Calculated properties

Calculations on Ba3SrTa2O9 (P-3m1) with DFT-PBEsol yield a lowest optical phonon at the zone centre (negative if imaginary) of -110.5 cm⁻¹.
With DFT-r2SCAN, we obtain for CuRhO2 (P6_3/mmc) (calculated at 300 K) a frequency below which heat is carried (50%) of 91 cm-1 and a frequency below which heat is carried (90%) of 218 cm-1.
In the lab, unstrained RhTeCl (C2/m) shows a band gap of 0.7 eV (295 K, transmission EELS excitation onset). Calculations on RhTeCl (C2/m) (+1.2% shear strain between [001] and [010]) with rev-vdW-DF2 yield a calculated smallest direct gap of 0.687 eV.
Calculations on Y6ScIn5 (Immm) with DFT-r2SCAN yield a mean Bader basin volume (Y) of 19.4 Å³, a mean Bader basin volume (Sc) of 20.5 Å³ and a mean Bader basin volume (In) of 37.3 Å³.
With r2SCAN+rVV10, we obtain for amorphous Na34Si34Al32 oxide (remark: a learned potential made the glass) a harmonic heat capacity (500 K) of 1.02 J/(g K) and a harmonic heat capacity (600 K) of 1.08 J/(g K).
With MACE-MPA-0 (machine-learned potential), we obtain for MgSn3 (Pm-3m) a volume of 26.0 Å³/atom.
With DFT-r2SCAN, we obtain for Ag2PbO2 (C2/c) (calculated at 300 K) a lattice thermal conductivity within one 100 nm grain (a) of 2.0 W/(m K), a lattice thermal conductivity within one 100 nm grain (b) of 1.3 W/(m K) and a lattice thermal conductivity within one 100 nm grain (c) of 2.0 W/(m K).
Calculations on NaGaGeO4 (I-4) with DFT-PBEsol yield a lowest optical phonon at the zone centre (negative if imaginary) of 127.8 cm⁻¹.
Calculations on Fr3GaF6 (Fm-3m) with r2SCAN shifted to the HSE06 gap yield a refractive index at long wavelengths of 1.55, an electronic permittivity of 2.40, a refractive index at 589 nm of 1.56, a Abbe number of 81, an onset of direct absorption at 1 per μm of 7.92 eV and a calculated onset above band gap of 0.62 eV.
With r2SCAN+rVV10 shifted to the HSE06 gap, we obtain for In3SeCl7 (P3m1) a refractive index at 589 nm (across c) of 2.03 and a refractive index at 589 nm (along c) of 1.99.
In experiments on Rb2LaNb2O7Cl (P4/mmm), the volume is 17.33 Å³/atom (diffraction). Calculations on Rb2LaNb2O7Cl (P4/mmm) with DFT-r2SCAN yield a volume of 17.5 Å³/atom.
With DFT-r2SCAN, we obtain for SrAuGe3 (I4mm) an elastic constant (C11) of 102 GPa, an elastic constant (C12) of 63.6 GPa, an elastic constant (C13) of 53.7 GPa, an elastic constant (C33) of 112 GPa, an elastic constant (C44) of 37.2 GPa and an elastic constant (C66) of 25.9 GPa.
Calculations on Zr2Ni3In5 (Cmc21) with DFT-r2SCAN yield a nearest neighbours (Ni–In) of 2.53 Å and a nearest neighbours (Zr–Ni) of 2.69 Å.
With BEEF-vdW, we obtain for 3C-BaOsO3 (at 16 gigapascals) a volume of 12.5 Å³/atom.
With r2SCAN+rVV10, we obtain for ScS(100) with a Ru(10-11) overlayer a work of separation of 2.81 J/m², a shortest distance across of 2.44 Å and a contact potential of 2.26 eV.
With DFT-r2SCAN, we obtain for Ba2In7Ga (P-4m2) a quadrupole coupling size (Ga) of 26.8 MHz and a highest NQR line (Ga) of 13.4 MHz.
Calculations on La4SbAsS2 (P2/m) with r2SCAN+rVV10 yield a bulk modulus of 73 GPa.
Calculations on Hf2Mn3Co (R-3m) with DFT-PBEsol yield a lattice constant a of 4.745 Å, a lattice constant c of 12.31 Å, a density of 12.05 g/cm³ and a mean distance to the nearest neighbour of 2.528 Å.
With DFT-r2SCAN, we obtain for Mn3Te4 (C2/m) an elastic constant (C11) of 62.8 GPa, an elastic constant (C12) of 34.8 GPa, an elastic constant (C13) of 34.8 GPa, an elastic constant (C22) of 74.8 GPa, an elastic constant (C23) of 33.2 GPa and an elastic constant (C33) of 75.8 GPa.
Calculations on Na3Cr3SiSe8 (R-3m) with DFT-r2SCAN yield an electron density of states mass of 0.58 m_e, an effective density of conduction states at 300 K of 1.1e+19 per cm³, a distance to the next conduction band of its spin of 0.49 eV, a hole mass of 0.86 m_e, a hole density of states mass of 1.7 m_e and an effective density of valence states at 300 K of 5.6e+19 per cm³.
With HSE12s, we obtain for BaY2O4 (Cmcm) (lattice fixed to that of BaLa2O4) a lowest optical phonon at the zone centre (negative if imaginary) of -130.7 cm⁻¹.
Calculations on YCo2P2 (P4/nmm) with PBEsol+DMFT yield a largest lasting moment of a d shell in the paramagnet of 0.327 μB, a largest instantaneous moment of a d shell of 1.416 μB and a mass enhancement of the quasiparticles of 1.440.
Calculations on Tl5PaS4 (C2/m) with r2SCAN+rVV10 yield a mean Bader basin volume (Tl) of 30.6 Å³, a mean Bader basin volume (Pa) of 20.4 Å³ and a mean Bader basin volume (S) of 27.7 Å³.
With r2SCAN+U, we obtain for a random solid solution of Ni0.75Mn0.25TiO3 (R-3) an energy of formation of -2.57 eV/atom.